{"compound": "La2MnRh3Sb4", "space_group": "P-4m2, no. 115", "method": "r2SCAN", "ΔH_f [eV per atom]": -0.89}
{"compound": "La5RuAg4", "space_group": "P4/mmm", "method": "r2SCAN", "modulus of rigidity [GPa]": 11.8, "E [GPa]": 33.2, "Poisson ratio (ν)": 0.40, "density [g/cm3]": 7.66, "bulk modulus −V(∂P/∂V) [GPa]": 57.0, "universal anisotropy index (5G_V/G_R + K_V/K_R − 6)": 0.57}
{"compound": "MgV2O2F8", "space_group": "C2/m", "system": "at 300 K", "method": "r2SCAN+rVV10", "upper cut-off frequency enclosing 50% of the integrated spectral thermal conductivity κ(ω) for 100 nm grains [cm^-1]": 67, "upper cut-off frequency enclosing 90% of the integrated spectral thermal conductivity κ(ω) for 100 nm grains [cm^-1]": 334}
{"compound": "C15 NbCo2", "system": "-3.6% uniaxial strain along [111]", "method": "r2SCAN-L", "V/N [Å3/atom]": 12.3, "experiment": "unstrained NbCo2 (Fd-3m): volume 12.95 Å³/atom (diffraction)"}
{"compound": "C8H24Ge4MnN2S10", "space_group": "I-4, no. 82", "method": "r2SCAN+rVV10", "modulus of rigidity [GPa]": 9.2, "E [GPa]": 23.5, "Poisson ratio (ν)": 0.28, "density [g/cm3]": 2.15, "bulk modulus −V(∂P/∂V) [GPa]": 18.1, "universal anisotropy index (5G_V/G_R + K_V/K_R − 6)": 0.80}
{"compound": "Sr3Ga4", "space_group": "Immm, no. 71", "method": "r2SCAN", "DOS within ~0.2 eV of E_F [states/eV per atom]": 0.608}
{"compound": "Yb3Cu6Sn5", "space_group": "Immm, no. 71", "method": "r2SCAN", "Cu–Sn nearest-neighbor distance [angstrom]": 2.59, "Yb–Cu nearest-neighbor distance [angstrom]": 3.08}
{"compound": "LaPdCu2", "space_group": "R3m, no. 160", "method": "HSE06", "lowest Γ-point phonon frequency excluding acoustic modes (imaginary reported as negative) [cm^-1]": 69.58}
{"compound": "SrMnF6", "space_group": "R-3m, no. 166", "method": "PBEsol", "V/N [Å3/atom]": 12.3}
{"compound": "Ca4P2Te", "space_group": "I-42d", "system": "electrons", "method": "HSE06 with spin–orbit coupling", "thermoelectric power (TEP) at 600 K with doping of 1e+18 per cubic centimetre [μV/K]": -764, "thermoelectric power (TEP) at 600 K with doping of 1e+19 per cubic centimetre [μV/K]": -566, "thermoelectric power (TEP) at 600 K with doping of 1e+20 per cubic centimetre [μV/K]": -369, "thermoelectric power (TEP) at 600 K with doping of 1e+21 per cubic centimetre [μV/K]": -180}
{"compound": "Y in an hcp Co matrix (T = 650 K)", "method": "r2SCAN", "free energy of grain boundary segregation [eV]": -1.470, "GB segregation energy at the energetically preferred site [eV]": -1.341, "volume change per solute atom [Å^3]": 15.022}
{"compound": "BaIn4", "space_group": "P-1", "method": "r2SCAN", "orbital-resolved DOS at E_F for Ba 5d (eV⁻¹ per Ba atom)": 0.23, "orbital-resolved DOS at E_F for In 5s (eV⁻¹ per In atom)": 0.050, "orbital-resolved DOS at E_F for In 5p (eV⁻¹ per In atom)": 0.24}
{"compound": "MgZrMoO6", "space_group": "P42nm", "method": "r2SCAN", "in-plane electron effective mass m*_ab [m_e]": 4.1, "electron effective mass m_e* along the c direction [m_e]": 1.5}
{"compound": "KBa4Np3O12", "space_group": "Im-3m, no. 229", "method": "r2SCAN", "spacing between the uppermost valence band and the next one of like spin [eV]": 0.01}
{"compound": "CaBiO2Br", "space_group": "P21/m, no. 11", "method": "r2SCAN", "magnitude of e²qQ/h at the Bi site [MHz]": 542, "highest pure quadrupole resonance frequency of bismuth [MHz]": 89.0, "electric field gradient (EFG) V_zz at bromine nuclei [×10²¹ V/m²]": 2.74, "quadrupole asymmetry parameter for bromine": 0.18, "magnitude of e²qQ/h at the Br site [MHz]": 20.5, "highest pure quadrupole resonance frequency of bromine [MHz]": 10.3}
{"compound": "AuPt3", "space_group": "Pmmm, no. 47", "method": "HSE06", "computed bandgap [eV]": 0.00}
{"compound": "Rb3Na2AuSb2", "space_group": "R-3m", "method": "r2SCAN+rVV10 shifted to the HSE06 gap", "computed E_onset − E_g [eV]": 0.60, "direct absorption onset at α = 10 μm⁻¹ [eV]": 2.25, "direct absorption coefficient at 589 nm [per μm]": 2.6, "ideal solar cell efficiency η (thickness L = 0.5 μm, direct absorption) [%]": 14.8}
{"compound": "Sc2AgSi2", "space_group": "P4/mbm", "method": "r2SCAN", "wavelength at the reflectance minimum [nm]": 400, "reflectivity at the bottom of the spectral dip [%]": 38}
{"compound": "Co2Al5", "space_group": "P63/mmc, no. 194", "system": "Rh_Co (6-fold site), 1 in 8", "method": "r2SCAN+rVV10", "substitutional energy [eV]": -0.89}
{"compound": "Sr4O(SeO3)Se2", "space_group": "Pm", "system": "F on O's site, site 1b at 0.67 0.5 0.33", "method": "r2SCAN with HSE06 band edges", "remark": "further charges may be stable", "no. of unpaired electrons for defect charge +1": 0.00, "no. of unpaired electrons for defect charge 0": 1}
{"compound": "Ba2CaO2F2", "space_group": "I4/mmm, no. 139", "method": "r2SCAN", "ΔH_f [eV per atom]": -3.35}
{"compound": "As2S3", "space_group": "Pmn21, no. 31", "method": "PET-MAD-S 1.6+D3(BJ) (machine-learned potential)", "lowest Γ-point phonon frequency excluding acoustic modes (imaginary reported as negative) [cm^-1]": 43.39}
{"compound": "C8H6ClNO2", "space_group": "P212121, no. 19", "method": "HSE06", "computed bandgap [eV]": 4.24}
{"compound": "MgSnSiO5", "space_group": "Cc, no. 9", "method": "PBEsol", "Voigt–Reuss–Hill shear modulus [GPa]": 65.45, "Young's modulus (Voigt–Reuss–Hill average) [GPa]": 165.9, "ν_VRH": 0.267, "speed of sound (longitudinal, polycrystalline) [km/s]": 6.865, "polycrystalline transverse sound velocity [km/s]": 3.869}
{"compound": "Mn3RhPt12", "space_group": "P4/mmm, no. 123", "method": "r2SCAN", "orbital-resolved DOS at E_F for Mn 3d (eV⁻¹ per Mn atom)": 0.18, "orbital-resolved DOS at E_F for Rh 4d (eV⁻¹ per Rh atom)": 1.46, "orbital-resolved DOS at E_F for Pt 5d (eV⁻¹ per Pt atom)": 0.86}
{"compound": "HfPtPdAu", "space_group": "I-4m2", "system": "on the lattice of HfPtPdCu", "method": "r2SCAN", "lowest Γ-point phonon frequency excluding acoustic modes (imaginary reported as negative) [cm^-1]": 131.7}
{"compound": "VFe3", "space_group": "Fm-3m", "method": "revTPSS", "V/N [Å3/atom]": 11.2}
{"compound": "Mg2ZnO3", "space_group": "Cmc21, no. 36", "system": "Al_Zn", "method": "r2SCAN with HSE06 band edges", "remark": "further charges may be stable", "E(+/0) - E_VBM [eV]": 4.19, "E_CBM - E(+/0) [eV]": 0.11}
{"compound": "SrPdPtSn", "space_group": "R3m, no. 160", "method": "r2SCAN", "bare conduction-electron plasma energy E_p [eV]": 5.88, "lowest bare plasma energy over all polarisations [eV]": 2.65, "lowest plasmon excitation energy [eV]": 10.52, "quasi-static Q_LSPR (−ε_1/ε_2) at 633 nm": 0.67, "solar absorptance α_s (opaque) [%]": 38, "T_lum (film thickness 10 nm) [%]": 53}
{"compound": "La2TiWS6", "space_group": "P-1, no. 2", "method": "r2SCAN+rVV10", "magnetization M [Bohr magnetons per atom]": 0.01}
{"compound": "RhTeCl", "space_group": "C2/m, no. 12", "method": "r2SCAN+rVV10 and r2SCAN", "hole Fröhlich coupling constant": 0.788, "h⁺ polaron binding energy [meV]": 19, "effective mass of the hole polaron [m_e]": 1.5, "average longitudinal optical (LO) phonon energy [meV]": 24}
{"compound": "Co4Ni4Pd", "space_group": "I4/mmm, no. 139", "method": "r2SCAN", "bulk modulus B [GPa]": 211}